Simulation summary

With r²SCAN, we obtain for Al<sub>2</sub>GaMg (space group P4/mmm, no. 123) a shear modulus of 34.1 GPa, a Young's modulus of 87.6 GPa, a transverse contraction ratio of 0.28, a volumetric mass density of 3.57 g/cm^3, a hydrostatic bulk modulus of 67.5 GPa and a Ranganathan–Ostoja-Starzewski anisotropy index of 0.02.

In the lab, MgO (Fm-3m) shows a shear modulus of 130.8 GPa, a Young's modulus of 310 GPa (at room temperature, on a single crystal) and a Poisson's ratio of 0.185 (isotropic average of measured elastic constants). In the lab, MgO (NaCl-type cubic, Fm-3m) shows a bulk modulus of 160 GPa (powder, 300 K, synchrotron XRD in diamond-anvil cell). In the lab, MgO (periclase, Fm-3m) shows a density of 3.6 g/cm³ (298 K). Calculations on MgO (space group R-3m, no. 166) with r²SCAN yield a shear modulus of 97.6 GPa, a Young's modulus of 245 GPa, a transverse contraction ratio of 0.25, a volumetric mass density of 3.57 g/cm^3, a hydrostatic bulk modulus of 164 GPa and a Ranganathan–Ostoja-Starzewski anisotropy index of 1.5.

With r²SCAN, we obtain for In<sub>4</sub>AgPdSr<sub>2</sub> (space group Amm2, no. 38) a shear modulus of 23.3 GPa, a Young's modulus of 60.1 GPa, a transverse contraction ratio of 0.29, a volumetric mass density of 6.92 g/cm^3, a hydrostatic bulk modulus of 44.7 GPa and a Ranganathan–Ostoja-Starzewski anisotropy index of 0.94.

Calculations on AlZn<sub>2</sub>AgSe<sub>4</sub> (space group I-42m, no. 121) with r²SCAN yield a shear modulus of 23.9 GPa, a Young's modulus of 63.7 GPa, a transverse contraction ratio of 0.33, a volumetric mass density of 5.10 g/cm^3, a hydrostatic bulk modulus of 62.6 GPa and a Ranganathan–Ostoja-Starzewski anisotropy index of 0.77.

Calculations on V2CrCo3Ga2 (space group Pn-3m) with r²SCAN yield a shear modulus of 109 GPa, a Young's modulus of 275 GPa, a transverse contraction ratio of 0.26, a volumetric mass density of 8.19 g/cm^3, a hydrostatic bulk modulus of 193 GPa and a Ranganathan–Ostoja-Starzewski anisotropy index of 0.68.

Experiment gives TlClO4 (Pnma) a density of 4.89 g/cm³ (orthorhombic) and a bulk modulus of 18 GPa. With r²SCAN, we obtain for TlClO4 (space group Pnma) a shear modulus of 6.2 GPa, a Young's modulus of 16.9 GPa, a transverse contraction ratio of 0.37, a volumetric mass density of 5.04 g/cm^3, a hydrostatic bulk modulus of 20.8 GPa and a Ranganathan–Ostoja-Starzewski anisotropy index of 1.5.

With r²SCAN, we obtain for AgMoO<sub>6</sub>P (space group P2<sub>1</sub>/c, no. 14) a shear modulus of 31.6 GPa, a Young's modulus of 82.8 GPa, a transverse contraction ratio of 0.31, a volumetric mass density of 4.81 g/cm^3, a hydrostatic bulk modulus of 68.3 GPa and a Ranganathan–Ostoja-Starzewski anisotropy index of 1.8.

With r²SCAN, we obtain for IrLaS<sub>3</sub> (space group Pnma, no. 62) a shear modulus of 47 GPa and a Young's modulus of 123 GPa.

Calculations on SnNa (space group I4<sub>1</sub>/acd, no. 142) with r²SCAN yield a shear modulus of 12.0 GPa, a Young's modulus of 29.7 GPa, a transverse contraction ratio of 0.24, a volumetric mass density of 3.96 g/cm^3, a hydrostatic bulk modulus of 19.3 GPa and a Ranganathan–Ostoja-Starzewski anisotropy index of 0.12.

With r²SCAN, we obtain for Mn<sub>5</sub>Cr<sub>4</sub>V (space group P4/mmm, no. 123) a shear modulus of 73.5 GPa, a Young's modulus of 173 GPa, a transverse contraction ratio of 0.18, a volumetric mass density of 6.33 g/cm^3, a hydrostatic bulk modulus of 88.6 GPa and a Ranganathan–Ostoja-Starzewski anisotropy index of 0.30.

With r²SCAN, we obtain for ZrCu<sub>2</sub>Se<sub>3</sub> (space group C2/m, no. 12) a shear modulus of 24.1 GPa, a Young's modulus of 62.7 GPa, a transverse contraction ratio of 0.30, a volumetric mass density of 5.93 g/cm^3, a hydrostatic bulk modulus of 48.7 GPa and a Ranganathan–Ostoja-Starzewski anisotropy index of 0.61.

Calculations on MnZn<sub>4</sub>O<sub>5</sub> (space group R3m, no. 160) with r²SCAN+U yield a shear modulus of 37 GPa and a Young's modulus of 102 GPa.

Calculations on Y4O4Se3 (space group Amm2) with r²SCAN yield a shear modulus of 37.2 GPa, a Young's modulus of 98.8 GPa, a transverse contraction ratio of 0.33, a volumetric mass density of 5.50 g/cm^3, a hydrostatic bulk modulus of 94.7 GPa and a Ranganathan–Ostoja-Starzewski anisotropy index of 5.0.

With r²SCAN, we obtain for Pt<sub>8</sub>V<sub>3</sub>Ti (space group Amm2, no. 38) a shear modulus of 76 GPa and a Young's modulus of 206 GPa.

Calculations on WNb<sub>2</sub>Zr (space group Fm-3m, no. 225) with GGA-PBEsol yield a shear modulus of 42 GPa and a Young's modulus of 116 GPa.

Calculations on Al<sub>4</sub>Fe<sub>5</sub> (space group I4/mmm, no. 139) with r²SCAN yield a shear modulus of 61.0 GPa, a Young's modulus of 159 GPa, a transverse contraction ratio of 0.31, a volumetric mass density of 5.53 g/cm^3, a hydrostatic bulk modulus of 137 GPa and a Ranganathan–Ostoja-Starzewski anisotropy index of 6.6.

Calculations on Ba2Au (space group P-3m1) with r²SCAN+rVV10 yield a shear modulus of 5.9 GPa, a Young's modulus of 15.4 GPa, a transverse contraction ratio of 0.31, a volumetric mass density of 5.34 g/cm^3, a hydrostatic bulk modulus of 13.2 GPa and a Ranganathan–Ostoja-Starzewski anisotropy index of 1.8.

Calculations on Zn<sub>2</sub>Mg<sub>2</sub>Ba (space group C2/m, no. 12) with r²SCAN yield a shear modulus of 14.7 GPa, a Young's modulus of 37.5 GPa, a transverse contraction ratio of 0.28, a volumetric mass density of 3.85 g/cm^3, a hydrostatic bulk modulus of 27.3 GPa and a Ranganathan–Ostoja-Starzewski anisotropy index of 1.8.

Calculations on LaSr<sub>3</sub>Si<sub>8</sub> (space group P-4m2, no. 115) with r²SCAN yield a shear modulus of 45 GPa and a Young's modulus of 110 GPa.

Calculations on Pt<sub>3</sub>B<sub>2</sub> (space group R-3c, no. 167) with r²SCAN yield a shear modulus of 82.9 GPa, a Young's modulus of 225 GPa, a transverse contraction ratio of 0.35, a volumetric mass density of 16.4 g/cm^3, a hydrostatic bulk modulus of 250 GPa and a Ranganathan–Ostoja-Starzewski anisotropy index of 0.95.

With r²SCAN, we obtain for Zn<sub>6</sub>NbMg (space group P4/mmm, no. 123) a shear modulus of 37.2 GPa, a Young's modulus of 98.9 GPa, a transverse contraction ratio of 0.33, a volumetric mass density of 6.94 g/cm^3, a hydrostatic bulk modulus of 96.2 GPa and a Ranganathan–Ostoja-Starzewski anisotropy index of 4.5.

Calculations on IrTi<sub>3</sub>S<sub>6</sub> (space group R-3, no. 148) with r²SCAN yield a shear modulus of 65.9 GPa, a Young's modulus of 161 GPa, a transverse contraction ratio of 0.22, a volumetric mass density of 5.12 g/cm^3, a hydrostatic bulk modulus of 95.8 GPa and a Ranganathan–Ostoja-Starzewski anisotropy index of 0.06.

Calculations on Ba2Ta2O7 (space group C2/m) with r²SCAN yield a shear modulus of 15.7 GPa, a Young's modulus of 43.0 GPa, a transverse contraction ratio of 0.37, a volumetric mass density of 5.52 g/cm^3, a hydrostatic bulk modulus of 52.6 GPa and a Ranganathan–Ostoja-Starzewski anisotropy index of 4.3.

With r²SCAN, we obtain for SnGa<sub>3</sub>Sc<sub>4</sub> (space group Pmm2, no. 25) a shear modulus of 49.1 GPa, a Young's modulus of 123 GPa, a transverse contraction ratio of 0.25, a volumetric mass density of 5.04 g/cm^3, a hydrostatic bulk modulus of 81.0 GPa and a Ranganathan–Ostoja-Starzewski anisotropy index of 0.62.

With r²SCAN, we obtain for Al<sub>4</sub>Zn<sub>2</sub>Ca (space group Cmmm, no. 65) a shear modulus of 30.4 GPa, a Young's modulus of 80.0 GPa, a transverse contraction ratio of 0.31, a volumetric mass density of 3.62 g/cm^3, a hydrostatic bulk modulus of 71.4 GPa and a Ranganathan–Ostoja-Starzewski anisotropy index of 0.72.

With r²SCAN, we obtain for Na2ZrMo3O12 (space group C2/c) a shear modulus of 29.6 GPa, a Young's modulus of 75.4 GPa, a transverse contraction ratio of 0.27, a volumetric mass density of 4.56 g/cm^3, a hydrostatic bulk modulus of 53.4 GPa and a Ranganathan–Ostoja-Starzewski anisotropy index of 0.79.

Calculations on VTaP (space group Pnma, no. 62) with r²SCAN yield a shear modulus of 127 GPa, a Young's modulus of 323 GPa, a transverse contraction ratio of 0.28, a volumetric mass density of 10.6 g/cm^3, a hydrostatic bulk modulus of 241 GPa and a Ranganathan–Ostoja-Starzewski anisotropy index of 0.40.

Calculations on AlZn<sub>4</sub>Sc<sub>5</sub> (space group P4/mmm, no. 123) with r²SCAN yield a shear modulus of 49.9 GPa, a Young's modulus of 125 GPa, a transverse contraction ratio of 0.25, a volumetric mass density of 4.58 g/cm^3, a hydrostatic bulk modulus of 82.5 GPa and a Ranganathan–Ostoja-Starzewski anisotropy index of 1.8.

Calculations on Hf3Te2 (space group I4/mmm) with r²SCAN+rVV10 yield a shear modulus of 38 GPa and a Young's modulus of 94 GPa.

Calculations on ordered Cd<sub>0.5</sub>Zn<sub>0.5</sub>SnSb<sub>2</sub> (space group I-4, no. 82) with r²SCAN+rVV10 yield a shear modulus of 23 GPa and a Young's modulus of 60 GPa.

Calculations on Ni<sub>3</sub>Fe<sub>4</sub> (space group P-1, no. 2) with r²SCAN yield a shear modulus of 62 GPa.

Calculations on Zn<sub>4</sub>Au<sub>5</sub>Cu (space group P4/mmm, no. 123) with r²SCAN yield a shear modulus of 19.8 GPa, a Young's modulus of 56.8 GPa, a transverse contraction ratio of 0.43, a volumetric mass density of 14.1 g/cm^3, a hydrostatic bulk modulus of 140 GPa and a Ranganathan–Ostoja-Starzewski anisotropy index of 29.